Computed values

GaAl₂BN₄ (space group Pm, No. 6) was studied in HSE03, where its calculated direct band gap equals 4.623 eV. Within HSE, wurtzite indium monoarsenide is found to have a calculated direct band gap of 0.500 eV. Experiment gives InAs (wurtzite, P63mc) a band gap of 0.44 eV (nanostructure, 300 K, polarized photocurrent spectroscopy). Within HSE, BeZnSeTe (space group Pmm2) is found to have a calculated direct band gap of 2.251 eV. ScZnInC2 (space group P-4m2) was studied in SCAN, where its calculated direct band gap equals 0.513 eV. Within rSCAN, hexagonal Na3Sb (space group P63/mmc) (-1% biaxial strain in the (0001) plane) is found to have a calculated direct band gap of 0.869 eV. In experiments on unstrained Na3Sb (α, P63/mmc), the band gap is 1.1 eV. Within HSE03, GeSiO₄ (space group Cmmm, No. 65) is found to have a calculated direct band gap of 4.890 eV. K₅AgS₃ (space group P-62m, No. 189) (-1.5% biaxial strain in the (0001) plane) was studied in HSE06@PBE, where its calculated direct band gap equals 2.247 eV. Within HSE, the (11-20) surface of GaAlNP (space group P3m1) (5.2 Å film) is found to have a calculated direct band gap of 2.492 eV. Within HSE, the LiCuClBr(11-20) surface (space group P3m1, No. 156) (3.9 Å film) is found to have a calculated direct band gap of 4.131 eV. Al₂PSb (space group P-4m2, No. 115) (+2.4% uniaxial strain along [110], other dimensions held) was studied in GGA-PBEsol, where its calculated direct band gap equals 0.483 eV. Within HSEsol, 3R-copper indium oxide is found to have a calculated direct band gap of 2.623 eV. Within HSE06@PBE, NaMgAs (space group P4/nmm, No. 129) (+2% biaxial strain in the (001) plane) is found to have a calculated direct band gap of 1.671 eV. Within rev-vdW-DF2, Al₂TeSe (space group P-6m2, No. 187) is found to have a calculated direct band gap of 1.051 eV. A two-dimensional crystal of zinc tungsten oxide (ZnWO₄) (space group C2/c, No. 15) (1 layer) was studied in rVV10, where its calculated direct band gap equals 3.551 eV. BaMg2Bi2 (space group P-3m1) was studied in AM05, where its calculated direct band gap equals 0.583 eV. Within r²SCAN, cubic diamond (carbon) is found to have a calculated direct band gap of 5.843 eV. In experiments on it, the smallest direct gap is 7.3 eV (diamond).